Electrons in RhPO4 (space group Imma) was studied in HSE06 + SOC, where its thermopower S with 1e+18 carriers/cm³ at 300 K equals -656 μV K⁻¹, its thermopower S with 1e+19 carriers/cm³ at 300 K equals -459 μV K⁻¹, its thermopower S with 1e+20 carriers/cm³ at 300 K equals -270 μV K⁻¹ and its thermopower S with 1e+21 carriers/cm³ at 300 K equals -89 μV K⁻¹. Ag₂GeSbSe₄ (space group Pmn2₁) was studied in r2SCAN+rVV10, where its orbital-resolved DOS at E_F for Ag 4d (eV⁻¹ per Ag atom) equals 0.29, its orbital-resolved DOS at E_F for Ge 4s (eV⁻¹ per Ge atom) equals 0.070, its orbital-resolved DOS at E_F for Ge 4p (eV⁻¹ per Ge atom) equals 0.16, its orbital-resolved DOS at E_F for Sb 5s (eV⁻¹ per Sb atom) equals 0.040, its orbital-resolved DOS at E_F for Sb 5p (eV⁻¹ per Sb atom) equals 0.32 and its orbital-resolved DOS at E_F for Se 4p (eV⁻¹ per Se atom) equals 0.50. Within r2SCAN+U+rVV10, Br₆MoTl₂ (space group I4/m) is found to have a VB1–VB2 splitting in the spin channel of the VBM of 0.00 eV. Within GW (G0W0 from r2SCAN), alpha-O₂Pt (space group P6₃mc) (under biaxial strain of -1% in the (0001) plane) is found to have a calculated bandgap energy of 2.93 eV. Experiment gives O2Pt (P-3m1) a band gap of 1.3 eV (film, optical). BeCl₃In (space group C2/m) was studied in r2SCAN+rVV10, where its ΔE_hull equals 0.0 meV per atom, its cohesion energy equals 3.53 eV per atom and its mass per unit volume equals 3.16 g/cm³. Within r2SCAN+U, HfNi₂O₅ (space group Pnnm) is found to have a volume of 9.5 Å3/atom. Within r²SCAN, CuHf₄Ru₃ (space group Pmmm) is found to have an imaginary part of the interband dielectric function at 0.5 eV of 33, an imaginary part of the interband dielectric function at 0.75 eV of 21, an imaginary part of the interband dielectric function at 1 eV of 24, an imaginary part of the interband dielectric function at 1.25 eV of 32, an imaginary part of the interband dielectric function at 1.5 eV of 29 and an imaginary part of the interband dielectric function at 2 eV of 22. Within r2SCAN+rVV10, In2Te3 (space group P21/c) is found to have a volume of 36.5 Å3/atom. Experiment gives In2Te3 (F-43m) a volume of 35.18 Å³/atom (diffraction). Cl₈Li₂OsPb (space group P1̄) was studied in r2SCAN+rVV10, where its EFG V_zz (Li) equals 0.067 ×10²¹ V/m², its lithium electric field gradient (EFG) asymmetry parameter equals 0.84, its magnitude of the Li quadrupole coupling constant equals 0.065 MHz, its maximum lithium nuclear quadrupole resonance (NQR) frequency equals 0.036 MHz, its EFG V_zz (Pb) equals 27.7 ×10²¹ V/m² and its lead electric field gradient (EFG) asymmetry parameter equals 0.40. Within GGA-PBEsol, CFe₂ (space group I4/mcm) (P = 12 GPa) is found to have a net spin moment of 0.96 μB per atom. Experimentally, CFe2 (ε) at ambient pressure has a saturation moment per atom of 1.15 μB. Within r2SCAN + SOC, Co₂Si₂Th (space group I4/mmm) is found to have an orbital moment per Th atom (M ∥ c) of -0.002 μ_B, an orbital moment per Co atom (M ∥ c) of 0.035 μ_B and an orbital moment μ_L of Co for spins parallel to the a axis of 0.040 μ_B. H₈Mg₃Na₂ (space group C2/m) was studied in r2SCAN shifted to the HSE06 gap, where its direct absorption onset at α = 1 μm⁻¹ equals 5.16 eV, its calculated onset–gap separation (E_onset − E_gap) equals 0.36 eV, its direct absorption onset at α = 10 μm⁻¹ equals 5.62 eV, its absorption coefficient at 589 nm from direct transitions equals 0.00 per μm and its limiting efficiency of a 0.5-micrometre-thick solar cell based on the direct absorption spectrum equals 0.0 %.